Q: What does r²SCAN give for Ga3Cu4Y2Si (P-4m2)?
A: The hyperbolic window width is 0.00 eV and the avg. Im ε_inter for λ from 800 to 2500 nm is 28.

Task: estimate the r²SCAN result for the (010) surface of SnPd2Ca2 (C2/c).
Answer: surface energy per unit area 0.9 J m-2

Task: estimate the r²SCAN result for Cr4MnZnS8 (F-43m).
Answer: bulk modulus B0 91 GPa

Task: estimate the r2SCAN+rVV10 result for TaSbSe4 (C2/m).
Answer: worst-axis ρ0λ 389 ×10⁻¹⁶ Ω m²

Task: estimate the r2SCAN + spin-orbit coupling result for electrons in MgSiO3 (Pbca).
Answer: Seebeck coefficient at room temperature and a carrier concentration of 1e+18 cm⁻³ -387 μV K⁻¹, Seebeck coefficient at room temperature and a carrier concentration of 1e+19 cm⁻³ -199 μV K⁻¹ and Seebeck coefficient at room temperature and a carrier concentration of 1e+20 cm⁻³ -62 μV K⁻¹

Task: estimate the rev-vdW-DF2 result for Ce2GeCl2 (P-3m1) (remark: doubtful: the average over energy may be far from the value at the Fermi level itself, and can even change the other way).
Answer: density of states within about 0.4 eV of the Fermi energy 2.878 states/eV per atom

Q: What does r2SCAN with HSE06's shift give for amorphous 29.1Ta2O5–39.7TiO2–27.8SiO2–3.3La2O3 (mol%) (remark: a learned potential made the glass)?
A: The calculated Eg (Tauc) is 4.465 eV and the n(633 nm) is 2.052.

Q: What does r2SCAN+rVV10 give for Cu(111) deposited on Ta2O5(100)?
A: The separation between the metal and substrate slabs is 2.02 Å.

Task: estimate the r²SCAN result for ZnPtPdBa (R3m).
Answer: imaginary part of the dielectric constant due to interband transitions at 0.5 eV 59, imaginary part of the dielectric constant due to interband transitions at 0.75 eV 32, imaginary part of the dielectric constant due to interband transitions at 1 eV 15, imaginary part of the dielectric constant due to interband transitions at 1.25 eV 14, imaginary part of the dielectric constant due to interband transitions at 1.5 eV 12 and imaginary part of the dielectric constant due to interband transitions at 2 eV 8.1

Task: estimate the B3PW91 result for InSb2S (P-1) (on the lattice of InSb2Se).
Answer: calculated Eg^dir 1.461 eV

Q: What does PBEsol give for GdC2 (C2/m)?
A: The average volume per atom is 13 Å3/atom.

Q: What does r2SCAN + spin-orbit coupling give for Ni15FeMn4 (P4/mmm)?
A: The spin magnetization is 1.44 T.

Q: What does r²SCAN give for Ni2Mg3Ca2 (C2/m)?
A: The Bader partial charge averaged over Ca sites is 1.26 e, the Bader partial charge averaged over Mg sites is 1.02 e and the Bader partial charge averaged over Ni sites is -2.80 e.

Q: What does r²SCAN give for Ba2CuGa4Ge3 (P-4m2)?
A: The real part of the dielectric constant at a wavelength of 633 nm is -1.8 and the Im(ε) at 633 nm is 21.

Task: estimate the MS2 result for Cd2SnGeS6 (R3).
Answer: calculated Eg^dir 0.904 eV

Task: estimate the G₀W₀@r2SCAN result for NaGe3P3 (Pmc21) (single point on the r2SCAN geometry).
Answer: calculated E_gap 2.0 eV
Measurements on NaGe3P3 (Pmc21) find a band gap of 2.06 eV (powder, diffuse reflectance).